formula; symmetry; theory; net spin magnetization [T]; measured
tetragonal Hf₄Co; I4/m, #87; r2SCAN + spin-orbit coupling; 0.17; -
monoclinic FeCoGeSi; P2₁, #4; r2SCAN + spin-orbit coupling; 0.34; -
orthorhombic FeNi₂; Cmcm, #63; r2SCAN + spin-orbit coupling; 1.57; FeNi2 (alloy, Fm-3m): saturation moment per atom 1.444 μB (2 K, SQUID)
orthorhombic Sc₃FeGa₅; Amm2, #38; r2SCAN + spin-orbit coupling; 0.13; -
triclinic C₁₈H₂₈MnN₆O₂S₂; P-1, #2; r2SCAN + spin-orbit coupling; 0.11; -
TlMgVBr6; C2; r2SCAN + spin-orbit coupling; 0.08; -
Hf2V3Mn; R-3m; r2SCAN + spin-orbit coupling; 0.19; -
hexagonal Hf₂Fe₃Si; P6₃/mmc, #194; r2SCAN + spin-orbit coupling; 0.61; -
orthorhombic MnVO₃; Cmcm, #63; r2SCAN + spin-orbit coupling; 0.94; -
cubic HfCo₄Ru; F-43m, #216; r2SCAN + spin-orbit coupling; 1.18; -
tetragonal NaMnScF₆; P4₂nm, #102; r2SCAN + spin-orbit coupling; 0.48; -
NbFe9Al2; P4/mmm; r2SCAN + spin-orbit coupling; 1.53; -
cubic LiTiCoH₆; F-43m, #216; r2SCAN + spin-orbit coupling; 0.39; -
tetragonal Ni₉AlSi₂; P4/mmm, #123; r2SCAN + spin-orbit coupling; 0.13; -
tetragonal Mn₂CoPd; P4/mmm, #123; r2SCAN + spin-orbit coupling; 2.01; -
Fe7C3; P63mc; r2SCAN + spin-orbit coupling; 1.90; -
Co2NiPt3; Cmmm; r2SCAN + spin-orbit coupling; 0.91; -
chalconatronite (Na₂Cu(CO₃)₂·3H₂O); -; r2SCAN + spin-orbit coupling; 0.06; -
Cr3Fe2Si2; R3m; r2SCAN + spin-orbit coupling; 0.35; -
orthorhombic Fe₂Rh₃Al; Cmmm, #65; r2SCAN + spin-orbit coupling; 1.29; -
tetragonal Mn₃FeCo₄; P4/mmm, #123; r2SCAN + spin-orbit coupling; 2.17; -
CrMnCoGe; F-43m; r2SCAN + spin-orbit coupling; 0.46; -